Computed values

At the r2SCAN+D3(BJ) level, orthorhombic GaAlNSb in Pmn21 shows a lattice constant a of 3.131 Å and a mean distance to the nearest neighbour of 2.098 Å. At the r2SCAN level, Ru2Al3 in I4/mmm (-1% biaxial strain in the (001) plane) shows a lattice constant a of 3.047 Å, a lattice constant c of 14.38 Å, a density of 7.043 g/cm³, a mean distance to the nearest neighbour of 2.526 Å, a shortest distance from Ru to its first shell of neighbours of 2.498 Å and a longest distance from Ru to its first shell of neighbours of 3.047 Å. According to HSE06, tetragonal MgSO4 (magnesium sulphate) in I-4 (under uniaxial strain of -0.5% in the [001] direction) has a lattice constant a of 5.264 Å, a lattice constant c of 7.616 Å, a density of 1.894 g/cm³, a mean distance to the nearest neighbour of 1.536 Å, a shortest distance from O to its first shell of neighbours of 1.458 Å and a longest distance from O to its first shell of neighbours of 1.458 Å. Experiment gives unstrained MgSO4 (Cmcm) a density of 2.93 g/cm³. At the r2SCAN level, Zr2WSi2 in P4/mbm shows a lattice constant a of 6.698 Å, a lattice constant c of 3.796 Å, a density of 8.238 g/cm³, a mean distance to the nearest neighbour of 2.562 Å and a mean distance from Si to its 9 nearest neighbours of 2.689 Å. According to vdW-DF2, cryolite-type potassium hexafluoroyttrate in P21/c has a lattice constant a of 6.387 Å, a lattice constant b of 6.668 Å, a lattice constant c of 10.980 Å and a cell angle β of 124.21 degrees. In experiments on K3YF6 (P21/c), a = 6.338, b = 6.543 Å (single crystal, single-crystal X-ray diffraction, on the paper's own axes). According to rVV10, monoclinic MnV2S6 in C2/m has a lattice constant a of 14.99 Å, a lattice constant b of 3.227 Å, a lattice constant c of 7.035 Å, a density of 3.621 g/cm³, a mean distance to the nearest neighbour of 2.310 Å and a β of the conventional cell of 109.8 °. According to r2SCAN, trigonal Zr2TaSiC4 in P3m1 has a lattice constant a of 3.406 Å, a lattice constant c of 11.39 Å, a density of 6.378 g/cm³, a mean distance to the nearest neighbour of 2.040 Å, a shortest distance from C to its first shell of neighbours of 1.969 Å and a longest distance from C to its first shell of neighbours of 2.194 Å. According to HSE06, rhombohedral Pb4SnSe5 in R-3m (at 1.5 gigapascals) has a lattice constant a of 4.297 Å, a lattice constant c of 52.71 Å, a density of 7.935 g/cm³, a mean distance to the nearest neighbour of 3.033 Å, a shortest distance from Sn to its first shell of neighbours of 2.993 Å and a longest distance from Sn to its first shell of neighbours of 2.993 Å. At the HSE06 level, rhombohedral ScIn3S6 in R3 shows a lattice constant a of 6.559 Å, a lattice constant c of 17.63 Å, a density of 4.412 g/cm³ and a mean distance to the nearest neighbour of 2.553 Å. At the r2SCAN level, rhombohedral Ti3Ni4 in R-3 (at 12 gigapascals) shows a lattice constant a of 10.94 Å, a lattice constant c of 4.920 Å, a density of 7.397 g/cm³, a mean distance to the nearest neighbour of 2.398 Å, a shortest distance from Ni to its first shell of neighbours of 2.389 Å and a longest distance from Ni to its first shell of neighbours of 3.014 Å. As measured, Ti3Ni4 (R-3) at ambient pressure has a = 11.177, c = 5.058 Å (293 K, diffraction). At the r2SCAN level, defect chalcopyrite HgGa2Se4 in I-4 shows a lattice constant a of 5.812 Å and a lattice constant c of 10.838 Å. Measurements on HgGa2Se4 (I-4) find a = 5.715, c = 10.78 Å (defect chalcopyrite, 298 K). According to r2SCAN, trigonal In2AlNSb2 in P3m1 has a lattice constant a of 4.168 Å, a lattice constant c of 10.35 Å, a density of 5.480 g/cm³, a mean distance to the nearest neighbour of 2.381 Å, a shortest distance from N to its first shell of neighbours of 1.856 Å and a longest distance from N to its first shell of neighbours of 1.856 Å. At the r2SCAN level, monoclinic Zr3W3N4 in C2 shows a lattice constant a of 9.143 Å, a lattice constant b of 5.312 Å and a lattice constant c of 6.074 Å. At the PBEsol level, B20 CrGe in P213 (-0.75% uniaxial strain along [111]) shows a lattice constant a of 4.695 Å, a density of 8.000 g/cm³, a mean distance to the nearest neighbour of 2.377 Å, a shortest distance from Cr to its first shell of neighbours of 2.366 Å, a longest distance from Cr to its first shell of neighbours of 2.901 Å and a mean transverse strain of 0.196 %. Experimentally, unstrained CrGe (FeSi type (B20), P213) has a = 4.789 Å. At the r2SCAN+D3(BJ) level, trigonal Sc4C2F3 in P-3m1 shows a lattice constant a of 3.274 Å, a lattice constant c of 12.46 Å, a density of 3.745 g/cm³, a mean distance to the nearest neighbour of 2.228 Å and a mean spacing of the layers of 12.46 Å. According to HSE06, Sc3Al2AgSe8 in R3m has a lattice constant a of 7.779 Å, a lattice constant c of 19.15 Å, a density of 4.610 g/cm³ and a mean distance to the nearest neighbour of 2.511 Å.